Zr2RuPtBi2 (I-42d); DFT-r2SCAN; rms displacement at 298 K (Zr, c): 0.068 Å; rms displacement at 298 K (Zr, perpendicular to c): 0.068 Å; rms displacement at 298 K (Ru, c): 0.066 Å; rms displacement at 298 K (Ru, perpendicular to c): 0.067 Å; rms displacement at 298 K (Pt, c): 0.070 Å; rms displacement at 298 K (Pt, perpendicular to c): 0.069 Å
Mo<sub>2</sub>WTe<sub>4</sub>Se<sub>2</sub> (P3m1, No. 156), electrons in the conduction band; HSE06+SOC; Seebeck coefficient at 900 K (doping 1e+18 per cm³): -358 μV/K; Seebeck coefficient at 900 K (doping 1e+19 per cm³): -348 μV/K; Seebeck coefficient at 900 K (doping 1e+20 per cm³): -164 μV/K; Seebeck coefficient at 900 K (doping 1e+21 per cm³): -72 μV/K
Nb5Mo (Cmmm); r2SCAN+rVV10; volume: 17.4 Å³/atom
PbBOF<sub>3</sub> (P2<sub>1</sub>/c, No. 14); r2SCAN shifted to the HSE06 gap+SOC; refractive index at long wavelengths: 1.78; electronic permittivity: 3.16; refractive index at 589 nm: 1.80; birefringence at long wavelengths: 0.022; birefringence at 589 nm: 0.025; Abbe number: 42
alpha-quartz germanium dioxide (P3<sub>2</sub>21, No. 154); DFT-PBEsol (remark: without LO-TO splitting); highest zone-center phonon: 903 cm-1 [measured: highest zone-centre phonon = 960 cm⁻¹ (Raman)]
Ba<sub>4</sub>S<sub>3</sub>O (C2/m, No. 12); DFT-HSE06; theoretical band gap: 2.87 eV
hafnium tantalum nitride HfTa<sub>3</sub>N<sub>6</sub> (P2<sub>1</sub>/m, No. 11), (013)-oriented surface; DFT-r2SCAN; work function: 4.31 eV
CaMgOS (Pca21); DFT-r2SCAN; elastic constant (C11): 121 GPa; elastic constant (C12): 49.0 GPa; elastic constant (C13): 35.6 GPa; elastic constant (C22): 143 GPa; elastic constant (C23): 41.7 GPa; elastic constant (C33): 172 GPa